r2SCAN+U run on W2FeYO8 in P-1, No. 2, absolute temperature 300 K finished: frequency ω at which the normalized cumulative κL of 100 nm grains reaches 50% = 63 cm^-1, frequency ω at which the normalized cumulative κL of 100 nm grains reaches 90% = 304 cm^-1
r2SCAN+rVV10 run on Pd5RhSe12 in C2/m finished: ⟨V_Bader⟩(Pd) = 15.5 Å³, ⟨V_Bader⟩(Rh) = 15.3 Å³, ⟨V_Bader⟩(Se) = 23.4 Å³
DFT-r2SCAN run on Ir3Sr2 in Cmce, No. 64 finished: main component Vzz of the EFG tensor at Sr = -6.39 ×10²¹ V/m², strontium electric field gradient (EFG) asymmetry parameter = 0.30, Sr NQCC (absolute value) = 47.1 MHz, highest pure quadrupole resonance frequency of strontium = 7.79 MHz
PBEsol+D3(BJ) run on AlKRbF5 in Pmmm, No. 47, neutral Rb self-interstitial, 32-site supercell, all Δμ = 0 relative to the elemental phases (remark: doubtful: it includes the strain energy of another functional's geometry) finished: formation energy = 0.85 eV
r2SCAN+U run on Fe3Ba5F19 in I4/m, No. 87 finished: formation energy per atom = -3.54 eV per atom
r2SCAN shifted to the HSE06 gap run on CaGeF in R-3m, No. 166 finished: index of refraction at 589 nm for light polarized perpendicular to the c-axis = 3.79, index of refraction for c-polarized light (589 nm) = 3.33
DFT-r2SCAN run on Pt2Zn2O7 in Fd-3m, No. 227 finished: absolute local spin moment on Pt including SOC = 0.15 Bohr magnetons, total spin magnetic moment with spin-orbit coupling = 1.13 μB per formula unit
DFT-r2SCAN run on NbAu3Se3Te in R3m, No. 160 finished: lowest zone-centre optic mode frequency (negative when imaginary) = 29.19 cm^-1, mean electronic dielectric constant ε∞ = 8.276, zero-frequency electronic refractive index (directional average) = 2.877
DFT-r2SCAN run on ordered W0.25Mo0.75 in P2/m, No. 10 finished: high-frequency edge of the phonon DOS = 271 cm^-1, centroid of the phonon DOS = 188 cm^-1, TD derived from the average phonon frequency = 361 K, widest gap in the phonon density of states = 0 cm^-1, energy of zero-point lattice vibrations = 35.0 meV/atom, specific heat cv at 298 K = 0.197 J g⁻¹ K⁻¹
DFT-r2SCAN run on marcasite FeS2 in Pnnm finished: lattice parameter along the a axis = 4.428 Å, b-axis length = 5.401 Å, unit-cell parameter c = 3.380 Å, calculated density = 4.928 g/cc, mean nearest-neighbour distance = 2.213 Å, shortest S–neighbor distance in the first coordination shell = 2.205 Å [observed: a = 4.445, b = 5.425, c = 3.386 Å (diffraction, on the paper's own axes), density 4.9 g/cm³ (marcasite, mineral specific gravity)]
DFT-r2SCAN run on Cu2SrO3 in Cmmm, No. 65 finished: s11(0 K) = 4.72 1/TPa, s22(0 K) = 4.56 1/TPa, s33(0 K) = 9.78 1/TPa, s12(0 K) = -2.19 1/TPa, s13(0 K) = -0.50 1/TPa, s23(0 K) = -1.10 1/TPa
DFT-HSE06 run on ordered Cd0.5Zn0.5Se in Pnma, No. 62 finished: calculated bandgap energy = 1.57 eV [observed: Cd0.5Zn0.5Se (alloy, F-43m): band gap 2.1 eV (experimental value quoted from Adachi's 2009 compilation)]
DFT-r2SCAN run on TiCuLaBaO6 in Pmma, No. 51 finished: net spin moment = 0.00 μB/atom
DFT-r2SCAN run on CoCuBr2I2 in P1, No. 1 finished: calculated bandgap energy = 0.00 eV
HSE06+D3 run on gallium dichloride in Pnna, No. 52 finished: volume = 27.2 Å^3/atom [observed: volume 27.92 Å³/atom (diffraction)]
r2SCAN+rVV10 run on copper(001) on rutile-type titanium dioxide (101) (remark: this method failed a lab check: a work of adhesion's change between two substrates) finished: work of separation = 1.12 J/m^2, work of adhesion (capped at twice the metal surface energy) = 1.12 J/m^2, wetting angle = 116 deg